CaS2O6 in R3 | r2SCAN+rVV10 shifted to the HSE06 gap | refractive index n (λ → ∞): 1.57 | ε_inf: 2.47 | index of refraction n for 589 nm light: 1.59 | long-wavelength refractive-index anisotropy: 0.025 | refractive-index anisotropy at 589 nm: 0.022 | Abbe number: 58
Ba2PdCmO6 in Fm-3m | r2SCAN | imaginary part of the dielectric constant due to interband transitions at 0.5 eV: 22 | imaginary part of the dielectric constant due to interband transitions at 0.75 eV: 9.1 | imaginary part of the dielectric constant due to interband transitions at 1 eV: 3.7 | imaginary part of the dielectric constant due to interband transitions at 1.25 eV: 1.9 | imaginary part of the dielectric constant due to interband transitions at 1.5 eV: 2.9 | imaginary part of the dielectric constant due to interband transitions at 2 eV: 1.9
InGa3Al2P6 in C222 | PET-OMAD-S+D3(BJ) (machine-learned potential) | lowest zone-center optical phonon frequency (negative if imaginary): 72.14 cm^-1 | isotropic average of the lattice thermal conductivity tensor at 300 K: 26.74 W/(m·K) | average κL at 300 K (isotopically pure): 27.10 W/(m·K)
Mg24Zn7RuO32 in Pm-3m | r2SCAN | bulk modulus K: 175 GPa
SrB5O7F3 in Cmc21, 300 K | r2SCAN | cubic force at classical thermal amplitudes (% of harmonic): 12
Zr5CBi3 in P63/mcm | r2SCAN (remark: metallic, and in good metals electrons carry most of the heat) | Pugh's ductility index (B/G): 2.18 | longitudinal speed of sound: 4.21 km/s | shear wave velocity: 2.25 km/s | average sound speed v_avg: 2.51 km/s | Debye temperature θD: 270 K | κph,min: 0.63 W/(m·K)
ZnSiAs2(110) (I-42d) covered by CuCl(110) (F-43m) | r2SCAN+rVV10 | work of separation: 0.95 J m⁻² | d_min across the interface: 2.23 angstrom | interfacial dipole: -0.17 eV
ScHfN2 in R-3m | Eliashberg theory (on r2SCAN's linear response, with PBEsol's spin-orbit correction) | λ × mean-squared phonon energy from r2SCAN (SOC correction included, if any): 979 meV² | logarithmically averaged phonon energy ħω_log: 37.6 meV
W3Fe5 in P4/mmm | PBEsol | density of states N(E) averaged over approximately EF ± 0.2 eV: 0.807 states/eV per atom | electron spin polarization in an energy window around EF: 4.61 % | highest spin moment of any atom: 2.012 μ_B
Ba2InGaS5 in Cmc21 | r2SCAN+rVV10 | electron m* (∥ a): 0.22 m₀ | electron mass parallel to the c-axis: 1.3 m₀ | electron effective mass along b: 10 m₀
MoRhIr2 in Amm2 | r2SCAN | average Bader volume per Mo atom: 11.9 Å³ | average Bader volume per Rh atom: 13.9 Å³ | average Bader volume per Ir atom: 15.6 Å³
CaSnS2 in P21/m | r2SCAN+rVV10 | E_f: -1.45 eV per atom
Pd2SnSb in P-6m2 | r2SCAN | σ_abs/V for a small spherical nanoparticle in water at λ = 400–700 nm: 20 μm²/μm³ | σ_abs/V for a small spherical nanoparticle in water at λ = 700–1350 nm: 5.1 μm²/μm³
HfZrTiNi4AsP3 in Pm | HSE06 (remark: doubtful: the average over energy may be far from the value at the Fermi level itself, and can even change the other way) | density of states N(E) averaged over approximately EF ± 0.4 eV: 0.172 states/eV per atom
Y12Co6Pd in Im-3 | r2SCAN | Y 4d contribution to N(EF) in states per eV per Y atom: 0.76 | Co 3d contribution to N(EF) in states per eV per Co atom: 0.54 | Pd 4d contribution to N(EF) in states per eV per Pd atom: 0.074
C16H14I2N2 in P21/c | r2SCAN+rVV10 | carbon 2p occupation number per atom: 2.8 | VBM-referenced center of mass of the occupied C 2p partial DOS: -4.70 eV | hydrogen 1s occupation number per atom: 0.7 | VBM-referenced center of mass of the occupied H 1s partial DOS: -5.49 eV | nitrogen 2p occupation number per atom: 3.5 | VBM-referenced center of mass of the occupied N 2p partial DOS: -3.07 eV
Ta10CoIr in C2/m | PBEsol (remark: doubtful: it relaxed to a cell whose proportions differ from the given one's by over 8%) | net spin moment: 0.05 μ_B/atom
yttrium dioxycarbonate in C2/c | r2SCAN shifted to the HSE06 gap | index of refraction at 3° to the a-axis for a wavelength of 589 nm: 1.84 | refractive index nb at 589 nm: 1.84 | RI at 589 nm (close to the ab-plane normal): 1.88
Y6ScIn2 in C2/m | r2SCAN | plasma frequency ωp: 1.75 eV | root-mean-square Fermi velocity: 2.53 ×10⁵ m/s | ρ0λ product: 45.1 ×10⁻¹⁶ Ω m² | smallest principal plasma frequency: 1.15 eV | largest principal plasma frequency: 2.38 eV | ρλ product along the best axis: 28.3 ×10⁻¹⁶ Ω m²
Pmc21 AlGaN2(100) on P42/mnm MoO2(101) | r2SCAN+rVV10 (remark: this method missed its lab check) | bulk static dielectric constant of the film material along the film normal: 8.63 | bulk-crystal electronic permittivity of the film material in the film's out-of-plane direction: 4.74
LaPtSb in F-43m | the relaxation of a second structure type (r2SCAN) | change in DFT band gap on transformation to the ZrBeSi-type structure: -0.31 eV | ΔV/V for the transformation to the ZrBeSi structure type: -4.2 %
CsNa2P in R-3m, at the lattice parameters of CsNa2As | PBEsol | G_VRH: 8.44 GPa | E_VRH: 20.29 GPa | elastic tensor component C11: 40.78 GPa | elastic tensor component C12: 9.46 GPa | elastic tensor component C13: 0.07 GPa
YIn3O6 in Ibca | r2SCAN | net spin moment: 0.00 μ_B/atom
kesterite-type ZnCu2GeSe4 | PET-OMat-S (machine-learned potential) | volume: 22.5 Å^3/atom [experiment: ZnCu2GeSe4 (I-42m): volume = 21.73 Å³/atom (diffraction)]
C18H12BrNO3 in P1 | r2SCAN+rVV10 | E_hull: 352 meV per atom | cohesive energy (E_coh): 5.23 eV per atom | D_calc: 1.62 g cm⁻³
NbRh in Pm-3m | vdW-DF-cx+SOC | density of states N(E) averaged over approximately EF ± 0.2 eV: 1.748 states/eV per atom
CrIr3 in Pm-3m, platinum substitutional on chromium (PtCr), Pt doping level: 25% | r2SCAN+rVV10 | density of states N(E) averaged over approximately EF ± 0.4 eV: 0.793 states/eV per atom | electron spin polarization in an energy window around EF: 16.81 % | total magnetic moment per cell: 3.686 μ_B | highest spin moment of any atom: 2.450 μ_B
Cd2AlBiO6 in R3 | r2SCAN | volume: 12.4 Å^3/atom
ThCu2Si2 in I4/mmm, p-type carriers | r2SCAN + spin-orbit coupling (remark: The undoped crystal's own electrons and holes change the coefficient by 10 μV/K or more up to 10²¹ per cm³ at 300 K, up to 10²¹ at 600 K and up to 10²¹ at 900 K, and the second set's often at heavier doping and lower temperature too. Those values, of which some even have their sign reversed, hang on the overlap, and on giving electrons and holes the same relaxation time. r2SCAN can close a real gap) | maximum S²σ/τ at 300 K: 0.79 ×10¹⁰ W/(m K² s) | maximum S²σ/τ at 600 K: 0.60 ×10¹⁰ W/(m K² s) | maximum S²σ/τ at 900 K: 0.035 ×10¹⁰ W/(m K² s)
InGaO3(0001) (P63/mmc) covered by WN(0001) (P-6m2) | r2SCAN+rVV10 (remark: this method failed a lab check: work of separation) | work of separation: 3.29 J m⁻²
(111) TaWB2 surface in Amm2 | r2SCAN (remark: on the TaB side of (111), next to Ta and W, at a higher saddle than the lowest, with the bond at 1.21 Å) | transition-state (TS) energy for N2 splitting at the r2SCAN level: 0.50 eV
thallium(I) difluorophosphate in Cmcm | r2SCAN+rVV10 | bulk modulus K: 23 GPa